DFT results

In experiments on TiSi2 (Fddd), a = 4.8, b = 8.27, c = 8.55 Å (quoted from Rosenkranz and Frommeyer, on the paper's own axes) and the density is 4.043 g/cm³. With PBEsol, we obtain for C54 titanium disilicide an a-axis lattice constant of 4.762 Å, a b-axis length of 8.182 Å, a unit cell dimension c of 8.496 Å, a density of 4.175 g/cm^3 and an average nearest-neighbour interatomic distance of 2.523 Å.
Calculations on Li4ZnN2 (space group Immm, #71) (non-spin-polarized) with r2SCAN yield a theoretical smallest direct gap of 1.68 eV.
Calculations on Hf3ZrS5Se3 (space group Cm, #8) ((100) biaxial strain, ε = +0.5%) with PBE+D3(BJ) yield an electron effective mass m* of 0.52 m_0.
Calculations on Li3BO3 (space group P2/c) with r2SCAN+rVV10 yield a total magnetic moment per atom of 0.00 Bohr magnetons per atom.